Compound  Space group  System  observed  Theory  V/N [Å³ per atom]
wurtzite mercury sulfide  P63mc, #186  -  HgS (F-43m): volume 25.05 Å³/atom (diffraction)  DFT-LDA  24.6
HfZr2NbN4  P-6m2, #187  -  -  vdW-DF-cx  11.4
sodium chloride (NaCl)  -  -  volume 22.42 Å³/atom (295 K, diffraction)  GGA-PBE  23.1
Li2BiSe2Br  P-3m1, #164  -  -  r²SCAN  23.4
cubic potassium calcium fluoride  -  -  -  MS2  17.5
zinc oxide (ZnO)  F-43m, #216  -  ZnO (P63mc): volume 11.90 Å³/atom (293 K, diffraction)  PET-MAD-S 1.6 (machine-learned potential)  11.8
gallium nitride (GaN)  -  -  volume 11.52 Å³/atom (diffraction)  r2SCANh  11.3
Ba2Mn3ZnAs4  C222, #21  -  -  r²SCAN  23.4
potassium alanate (KAlH4)  Ama2, #40  -  KAlH4 (I41/a): volume 15.62 Å³/atom (diffraction)  r²SCAN  15.2
1T-PtS2  P-3m1  -  volume 18.26 Å³/atom (diffraction)  r2SCAN+D4  18.9
RbTi2F9  C2/c, #15  -  -  r²SCAN  16.0
Li2AuSb  F-43m  -  volume 16.71 Å³/atom (diffraction)  HSEsol  17.0
CrB-type calcium monosilicide  Cmcm, #63  -  volume 24.22 Å³/atom (diffraction)  DFT-LDA  22.2
Ru3Ag  P4/mmm, #123  -  -  r²SCAN  14.5
EuAu3  Cmcm, #63  -  -  r²SCAN  22.0
Ba2ZnTeO6  Fm-3m, #225  -  -  r²SCAN  13.5
LaBi3O4I4  Amm2  -  -  vdW-DF3-opt2  24.9
TiCuAl2  P3m1  -  -  GGA-PBEsol  14.9
La6MgSn  Fm-3m, #225  -  -  r²SCAN  33.0
NdRhIn5  P4/mmm, #123  -  -  r²SCAN  23.4
ScTaN2  R3m, #160  -  -  r²SCAN  10.9
Ta5Ni13Se2  Immm, #71  no spin  -  r2SCAN+rVV10  13.7
zinc-blende beryllium telluride  -  -  -  GGA-PBEsol  22.1
3C-silicon carbide  -  -1% uniaxial strain along [110]  unstrained SiC (F-43m): volume 10.35 Å³/atom (diffraction)  Vashishta (force field)  10.3